Y₂Ra₂O₅ (space group Pbam) by DD-RSH-CAM with spin-orbit coupling => calculated E_g 5.31 eV
BN (space group F-43m) by r²SCAN => calculated E_g 5.00 eV; vs experiment: band gap 6.0 eV (cubic (zincblende), indirect)
CuCoBa₂N (space group P4/mmm), on the lattice of Ba2CoAuN by HSE => calculated E_g 0.00 eV
V2MoSe2S4 (space group P3m1) by r2SCAN+rVV10 => calculated E_g 0.00 eV
Sn₂CdBeAs₄ (space group I4̄) by GW (G₀W₀@r2SCAN) => calculated E_g 0.85 eV
Cs3MnCl6 (space group I4/mmm) by HSE => calculated E_g 2.54 eV
BiK₂Rb₄As (space group P6̄m2) by HSE => calculated E_g 0.43 eV
Be₂O₇N₂ (space group Pa3̄) by HSE => calculated E_g 3.26 eV
CuMn₃Ti₄ (space group Pmmm) by r²SCAN => calculated E_g 0.00 eV
AlAgZr₂ (space group P4/mmm) by r²SCAN => calculated E_g 0.00 eV
zincblende MgTe, -1% biaxial strain in the (111) plane by HSE => calculated E_g 3.27 eV; vs experiment: unstrained MgTe (F-43m): band gap 3.67 eV (2 K)
Co₈AgNiPt₂ (space group P2/m), +1% uniaxial strain along [010] by HISS => calculated E_g 0.00 eV
Sr2CoSbO6 (space group P21/c) by HSE => calculated E_g 2.82 eV
CdZn2STe2 (space group I-4m2), +1.5% uniaxial strain along [001] by vdW-DF-C09 => calculated E_g 0.84 eV
CsTmS2 (space group P63/mmc) by HSE (remark: doubtful) => calculated E_g 2.92 eV
HfGeO4 (space group Pmn21) by rev-vdW-DF2 => calculated E_g 2.20 eV